Calculated properties

Crystal & Space group & Case & Functional & Remark & Result & measured \\
\hline
SiC & - & Pt migration by the interstitial mechanism, 4H, charge +2 & HSE06 & this method missed its lab check & energy barrier for diffusion within the (0 0 1) plane 1.95 eV & - \\
CsMgAsO$_{4}$·6H$_{2}$O & F$\bar{4}$3m & holes & HSE06 + SOC & The holes are so heavy that they may hop rather than move in bands, which the calculation assumes & largest ratio of power factor to scattering time at 300 K 16 ×10¹⁰ W/(m K² s); largest ratio of power factor to scattering time at 600 K 17 ×10¹⁰ W/(m K² s); largest ratio of power factor to scattering time at 900 K 15 ×10¹⁰ W/(m K² s) & - \\
LaYCu$_{10}$ & Pmmm & - & r²SCAN & - & shortest Cu–Cu distance 2.47 Å; NN Y–Cu separation 2.87 Å; NN La–Cu separation 2.95 Å & - \\
(100)-oriented Na$_{3}$CrO$_{4}$ surface & I$\bar{4}$2m & 7.5 Å thick & r²SCAN & - & average nearest-neighbor distance 1.897 Å; vertical distance between the film's topmost and bottommost nuclei 7.007 Å; shortest nearest-neighbor distance 1.642 Å & - \\
monolayer arsenene on CoSi2(110) & - & - & r2SCAN+rVV10 with HSE06 band edges & the sheet didn't stay whole; this method failed a lab check: a barrier's change between two contacts, against spectra & n-type barrier height 0.737 eV; p-type barrier height 1.37 eV & - \\
ordered Mg$_{0.5}$Zn$_{0.5}$O & R$\bar{3}$m & - & r²SCAN & - & electron effective mass for density of states calculations 0.30 mₑ; effective DOS N$_{c}$ (T = 300 K) 4.2e+18 per cm³; energy of the next conduction band above the lowest one 3.92 eV; effective mass (holes) 2.2 mₑ; hole DOS effective mass 4.0 mₑ; valence band effective density of states N$_{v}$ at 300 K 2e+20 per cm³ & - \\
Mn5Fe & P-3m1 & (11-20) surface & r²SCAN & - & surface energy 1.73 J m⁻² & - \\
wurtzite GaP & P6$_{3}$mc & under +1.12% shear between [1$\bar{1}$00] and [11$\bar{2}$0] & HSE06 & - & calculated lowest direct band-gap energy E$_{dir}$ 2.135 eV; directionally averaged hole effective mass (harmonic mean) 0.302 mₑ; strain-induced change in total energy 0.453 meV per atom; tangential stress 0.652 GPa & GaP (wurtzite, P63mc): band gap 2.13 eV (nanostructure, 4 K); unstrained GaP (F-43m): hole mass 0.67 m_e (300 K) \\